Formula, Symmetry, Case, Theory, Result, measured
calcium titanium trioxide (CaTiO3), "R-3, No. 148", -, r2SCAN, mean linear expansion coefficient α at 300 K 6.636 10⁻⁶/K; heat-capacity-weighted average of the mode Grüneisen parameters at 300 K 1.140; heat capacity at 300 K under constant pressure 95.65 J/(mol K); S(298.15 K) 87.00 J/(mol K), "CaTiO3 (Pnma): standard entropy = 93.65 J/(mol K) (298.15 K, evaluated compilation); CaTiO3 (orthorhombic perovskite, Pnma): linear thermal expansion coefficient = 11 10⁻⁶/K (293 K, average over axes), Grüneisen parameter = 1.7 (293 K); CaTiO3 (perovskite, Pnma): heat capacity = 97.709 J/(mol K) (298 K)"
WC-type molybdenum monophosphide (MoP), -, applied [11-20]–[0001] shear of +3.6%, PBEsol+DMFT, coefficient of the T-linear term in the electronic heat capacity 1.984 mJ/(mol K²), "MoP (P-6m2): Sommerfeld coefficient = 2.38 mJ/(mol K²) (from the heat capacity, on a single crystal)"
AgPd4La2Ge3, "P-4m2, No. 115", -, r2SCAN, E above hull 33 meV/atom; crystal binding energy relative to isolated atoms 4.66 eV atom⁻¹; DOS(E_F) 0.58 per eV per atom; band value of the electronic specific heat coefficient 13.7 mJ/(mol K²); mass density 8.62 g/cc, -
Zr3Ni, P4/mmm, -, r2SCAN, E above hull 60 meV/atom; crystal binding energy relative to isolated atoms 5.60 eV atom⁻¹; DOS(E_F) 0.81 per eV per atom; band value of the electronic specific heat coefficient 7.60 mJ/(mol K²); mass density 7.05 g/cc, -
Zr2TaCo2, Immm, -, r2SCAN, E above hull 105 meV/atom; crystal binding energy relative to isolated atoms 5.91 eV atom⁻¹; DOS(E_F) 0.83 per eV per atom; band value of the electronic specific heat coefficient 9.80 mJ/(mol K²); mass density 9.49 g/cc; E_form (SOC) -0.159 eV atom⁻¹, -
PtTiGe, "P6_3mc, No. 186", -, PBEsol+DMFT, coefficient of the T-linear term in the electronic heat capacity 3.102 mJ/(mol K²), -
monoclinic hafnium fluoride (HfF4), -, -, r2SCAN, molar heat capacity at constant volume at 50 K 15.5 J/(mol K); molar heat capacity at constant volume at 100 K 45.5 J/(mol K); molar heat capacity at constant volume at 200 K 85.5 J/(mol K); molar heat capacity at constant volume at 298 K 103.0 J/(mol K); molar heat capacity at constant volume at 600 K 118.5 J/(mol K); molar heat capacity at constant volume at 1000 K 122.5 J/(mol K), heat capacity = 100.4 J/(mol K) (298.15 K)
AlMnNb6, "Pm-3, No. 200", -, r2SCAN, E above hull 0.0 meV/atom; crystal binding energy relative to isolated atoms 5.82 eV atom⁻¹; DOS(E_F) 0.65 per eV per atom; band value of the electronic specific heat coefficient 12.24 mJ/(mol K²); mass density 7.69 g/cc, -
CoFe4Ti5, "P4/mmm, No. 123", -, r2SCAN, E above hull 10 meV/atom; crystal binding energy relative to isolated atoms 4.94 eV atom⁻¹; DOS(E_F) 0.42 per eV per atom; band value of the electronic specific heat coefficient 10.0 mJ/(mol K²); mass density 6.69 g/cc, -
RuSbS, P21/c, -, r2SCAN, S_vib at 50 K 4.2 J/(mol K); S_vib at 100 K 19.8 J/(mol K); S_vib at 200 K 53.1 J/(mol K); S_vib at 298 K 78.3 J/(mol K); S_vib at 600 K 127.5 J/(mol K); S_vib at 1000 K 165.0 J/(mol K), -
Au3CaSr, "Cmcm, No. 63", -, r2SCAN, E above hull 6 meV/atom; crystal binding energy relative to isolated atoms 3.65 eV atom⁻¹; DOS(E_F) 0.38 per eV per atom; band value of the electronic specific heat coefficient 4.45 mJ/(mol K²); mass density 9.35 g/cc; E_form (SOC) -0.810 eV atom⁻¹, -
V6NO, "R-3, No. 148", -, PBEsol+DMFT, coefficient of the T-linear term in the electronic heat capacity 20.216 mJ/(mol K²), -